{"compound": "icosahedral boron arsenide (B6As)", "method": "the RPA on the bulk modulus (on r2SCAN's orbitals)", "RPA bulk modulus [GPa]": 191, "measured": "bulk modulus 150 GPa (powder, 300 K, synchrotron X-ray diffraction in a diamond anvil cell)"}
{"compound": "Zr3GaO", "space_group": "Cmcm", "method": "the RPA on the bulk modulus (on r2SCAN's orbitals)", "RPA bulk modulus [GPa]": 155.1}
{"compound": "WRe4OsC3", "space_group": "P-6m2", "method": "the RPA on the bulk modulus (on r2SCAN's orbitals)", "RPA bulk modulus [GPa]": 404}